Simulation summary

r2SCAN+rVV10 shifted to the HSE06 gap gives Rb2PbNpS4 (space group P2/m) a refractive index at long wavelengths of 2.35, an electronic permittivity of 5.53, a refractive index at 589 nm of 2.56, a birefringence at long wavelengths of 0.253, a birefringence at 589 nm of 0.367 and an onset of direct absorption at 1 per μm of 1.96 eV.

MS1 gives Nb7Sn (space group I4/mmm) a volume of 18.3 Å³/atom.

HSE gives the Cl–vacancy complex (Cl_O–V_Al) in α-alumina (space group R3̄c) (remark: Cl_O–v_Al can rearrange into a lower defect) a net spin moment (charge -1) of 1 μB and a net spin moment (charge -2) of 0 μB.

r2SCAN+rVV10 predicts that hexagonal La2O3 (space group P-3m1) has a volume of 16.2 Å³/atom. Experiment gives La2O3 (Ia-3) a volume of 18.62 Å³/atom (diffraction).